DFT results

distrontium cuprate [Immm], +1% uniaxial strain along [001] | r2SCAN | lattice parameter a 3.503 angstrom | unit-cell edge length b 3.915 angstrom | cell parameter along the c axis 12.71 angstrom | D$_{calc}$ 5.463 g/cm^3 | mean NN distance 2.149 angstrom | shortest center-to-vertex distance in the Cu coordination polyhedron 1.953 angstrom; vs measured: Sr2CuO3 (Immm): a = 3.503, b = 3.916, c = 12.716 Å (diffraction, on the paper's own axes)
Cs$_2$YF$_5$ [P4/mmm] | r2SCAN | effective mass of electrons in the (001) plane 0.53 m_0 | m$_e$* along c 0.69 m_0